{"formula": "Bi4Se3Te3", "sg": "R-3m", "xc": "HSE06+D3(BJ)", "calculated min. direct gap [eV]": 0.747}
{"formula": "monoclinic HfO2", "sg": "P21/c", "case": "S on O's site next to a vacancy of Hf", "xc": "HSE06", "remark": "S_O–v_Hf(0) can rearrange into a lower defect; S_O–v_Hf can rearrange into a lower defect", "spin magnetic moment in the 0 charge state [Bohr magnetons]": 0}
{"formula": "InAs(001) with a Ru2Si overlayer", "xc": "r2SCAN", "interfacial energy [J m⁻²]": 1.23}
{"formula": "In3As2Sb", "sg": "Cmc21", "xc": "PBEsol", "Voigt–Reuss–Hill shear modulus [GPa]": 23.27, "Young's modulus (Voigt–Reuss–Hill average) [GPa]": 60.49, "VRH Poisson's ratio": 0.300, "Vickers hardness predicted by an empirical model [GPa]": 3.514, "polycrystalline longitudinal sound velocity [km s⁻¹]": 3.798, "polycrystalline shear wave velocity [km s⁻¹]": 2.032}
{"formula": "EuZnSbF", "sg": "P4/nmm", "xc": "r2SCAN", "elastic constant C11 [GPa]": 112, "elastic constant C12 [GPa]": 24.2, "elastic constant C13 [GPa]": 37.6, "elastic constant C33 [GPa]": 63.1, "elastic constant C44 [GPa]": 19.1, "elastic constant C66 [GPa]": 18.4}
{"formula": "alpha-Sn", "sg": "Fd-3m", "case": "+2.4% equibiaxial strain in (001)", "xc": "PBEsol", "electronic DOS in a window of about ±0.2 eV centered on the Fermi energy [states/eV per atom]": 0.090, "ΔE vs. the undeformed cell [meV atom⁻¹]": 6.236, "mean in-plane stress σ_∥ (positive = tensile) [GPa]": 1.319}
{"formula": "yttrium iron oxide Y3Fe5O12", "sg": "Ia-3d", "xc": "PBE+D3", "longitudinal sound speed [km s⁻¹]": 6.80, "transverse sound velocity [km s⁻¹]": 3.58, "Debye temperature T_D [K]": 525, "expt.": "longitudinal speed of sound 7.193 km/s (garnet, 293 K, Hill average of single-crystal elastic constants, ultrasonic pulse), transverse speed of sound 3.886 km/s (garnet, cubic, 293 K, Hill average of single-crystal constants, ultrasonic pulse), Debye temperature 600 K"}
{"formula": "magnesium scandium indium chloride MgScInCl6", "sg": "P-31c", "xc": "r2SCAN+rVV10", "conduction-band effective mass parallel to the ab plane [m_0]": 5.5, "electron mass parallel to the c-axis [m_0]": 3.4}
{"formula": "calcium aluminum phosphide Ca3AlP3", "sg": "Pnma", "xc": "r2SCAN", "rms vibrational amplitude of calcium along a single axis at T = 298 K [Å]": 0.098, "rms vibrational amplitude of aluminum along a single axis at T = 298 K [Å]": 0.086, "rms vibrational amplitude of phosphorus along a single axis at T = 298 K [Å]": 0.089}
{"formula": "NiPd3Si8", "sg": "Pm-3m", "xc": "r2SCAN", "ω_max(Γ) of the simulation cell [cm⁻¹]": 375.2}
{"formula": "Ti4Fe2Ga5 intermetallic", "sg": "P2/m", "xc": "r2SCAN", "rigidity modulus [GPa]": 68.8, "Young modulus [GPa]": 172, "Poisson's ratio (μ)": 0.25, "density [g/cm³]": 6.52, "bulk modulus of elasticity [GPa]": 116, "A_U": 0.36}
{"formula": "RbLiZn2O3", "sg": "P42/mnm", "case": "holes", "xc": "r2SCAN+SOC", "Seebeck coefficient at 600 K and a carrier concentration of 1e+18 cm⁻³ [uV/K]": 785, "Seebeck coefficient at 600 K and a carrier concentration of 1e+19 cm⁻³ [uV/K]": 587, "Seebeck coefficient at 600 K and a carrier concentration of 1e+20 cm⁻³ [uV/K]": 389, "Seebeck coefficient at 600 K and a carrier concentration of 1e+21 cm⁻³ [uV/K]": 197}
{"formula": "ZnGa2GeN4", "sg": "I-42m", "xc": "r2SCAN", "calculated smallest direct gap [eV]": 2.09, "expt.": "ZnGa2GeN4 (alloy, P63mc): band gap 3.02 eV"}
{"formula": "TiPdPt6 intermetallic", "sg": "P4/mmm", "xc": "r2SCAN", "atomic volume [Å³ per atom]": 15.1}
{"formula": "cobalt nickel phosphide Co3NiP4", "sg": "Pm", "xc": "r2SCAN", "average partial charge on cobalt by Bader partitioning [e]": 0.26, "average partial charge on nickel by Bader partitioning [e]": 0.24, "average partial charge on phosphorus by Bader partitioning [e]": -0.25}
{"formula": "actinium zinc tantalum oxide AcZnTaO5", "sg": "C2/c", "xc": "r2SCAN", "principal component of the electric field gradient at the zinc site [×10²¹ V/m²]": 3.72, "EFG asymmetry parameter η at the Zn site": 0.00, "Zn NQCC (absolute value) [MHz]": 11.0, "Zn NQR frequency ν_NQR (highest line) [MHz]": 3.30, "principal component of the electric field gradient at the actinium site [×10²¹ V/m²]": 57.5, "EFG asymmetry parameter η at the Ac site": 0.20}
{"formula": "NbPt2 intermetallic", "sg": "I4/mmm", "xc": "HSE06", "electronic DOS in a window of about ±0.2 eV centered on the Fermi energy [states/eV per atom]": 0.346, "Fermi velocity averaged over the Fermi surface [10⁵ m/s]": 5.996, "Voigt–Reuss–Hill shear modulus [GPa]": 86.70, "Young's modulus (Voigt–Reuss–Hill average) [GPa]": 234.4, "C11 [GPa]": 323.2, "C12 [GPa]": 272.0}
{"formula": "sodium aluminum lead oxide NaAlPb2O6", "sg": "R3", "case": "neutral Na on the Al site (Na_Al), pure-element reservoirs, 40-atom supercell", "xc": "LDA", "remark": "doubtful: it includes the strain energy of another functional's geometry", "E_form [eV]": 8.69}
{"formula": "ScAlTeO6", "sg": "P-31c", "case": "O vacancy, in the growth that favours it most", "xc": "r2SCAN with HSE06 band edges", "remark": "further charges may be stable", "formation energy with the Fermi level at midgap [eV]": 2.05}
{"formula": "NbCoRhZn intermetallic", "sg": "F-43m", "xc": "r2SCAN", "magnetization M [μ_B/atom]": 0.00}
{"formula": "barium tantalum oxide BaTa2O6", "sg": "P-31m", "case": "(11-20) facet, 10.7-Å-thick slab", "xc": "GAM", "surface ionization energy [eV]": 7.00}
{"formula": "M'-type YTaO4", "case": "hole carriers", "xc": "r2SCAN+SOC", "Seebeck coefficient at 600 K and a carrier concentration of 1e+18 cm⁻³ [uV/K]": 732, "Seebeck coefficient at 600 K and a carrier concentration of 1e+19 cm⁻³ [uV/K]": 534, "Seebeck coefficient at 600 K and a carrier concentration of 1e+20 cm⁻³ [uV/K]": 340, "Seebeck coefficient at 600 K and a carrier concentration of 1e+21 cm⁻³ [uV/K]": 173}
{"formula": "amorphous SiB1.381 (2.279 g/cm3)", "xc": "r2SCAN+rVV10", "remark": "a learned potential made the glass", "amorphous limit of thermal conductivity (Cahill–Pohl) at 300 K [W/(m·K)]": 1.4, "κ_min (Cahill-Pohl, high-T limit) [W/(m·K)]": 2.0, "longitudinal speed of sound [km s⁻¹]": 8.98, "transverse sound velocity [km s⁻¹]": 5.45}
{"formula": "BaAg2ZnGa", "sg": "Imm2", "xc": "r2SCAN", "average partial charge on barium by Bader partitioning [e]": 1.28, "average partial charge on silver by Bader partitioning [e]": -0.46, "average partial charge on zinc by Bader partitioning [e]": -0.16, "average partial charge on gallium by Bader partitioning [e]": -0.21}